We ran HSE06 on fluorite-type CoF2 and found that its sizes of the largest moments within atomic spheres (Co) is 2.72 μB. Measurements on CoF2 (rutile, P42/mnm) find an ordered moment of 2.57 μB (powder, for Co, neutron diffraction).
When AgCl6Sr2 [P2_1/c] is calculated with HSE06, the sizes of the largest moments within atomic spheres (Ag) is 0.41 μB and the sizes of the largest moments within atomic spheres (Cl) is 0.13 μB.